First-principles data

According to BEEF-vdW, YHf2Rh3 (P4/mmm) has a mean atomic volume of 18.6 A^3/atom. According to HSE06, Cs2Cd2SSe2 (C2/m) (-1% biaxial strain in the (100) plane) has a mean atomic volume of 34.0 A^3/atom. According to PBEsol, Ni3ZnO7 (R-3) (+1% biaxial strain in the (0001) plane) has a mean atomic volume of 10.1 A^3/atom. According to r2SCAN, Pd5Ge (C2/m) has a mean atomic volume of 14.9 A^3/atom. At the AM05 level, AlB2-type vanadium diboride shows a mean atomic volume of 7.6 A^3/atom. In the lab, it shows a volume of 7.82 Å³/atom (diffraction). At the r²SCAN+rVV10 level, LiTlCdBr4 (P21/m) shows a mean atomic volume of 29.0 A^3/atom. According to r²SCAN+U, TlMnInF6 (P-31c) has a mean atomic volume of 18.1 A^3/atom. At the PBEsol level, Ca3In2O5Se (P4/mmm) shows a mean atomic volume of 16.2 A^3/atom. According to r²SCAN+D3(BJ), NbW (Cmmm) has a mean atomic volume of 16.5 A^3/atom. At the r²SCAN+rVV10 level, SbSe (C2/m) shows a mean atomic volume of 29.5 A^3/atom. According to r2SCAN, mullite-type Al5O6(BO3) has a mean atomic volume of 10.9 A^3/atom. Measurements on it find a volume of 10.91 Å³/atom (diffraction). According to SevenNet-0 (machine-learned potential), Cd3ZnSeTe3 (R3m) ((10-10) biaxial strain, ε = -1.5%) has a mean atomic volume of 32.5 A^3/atom.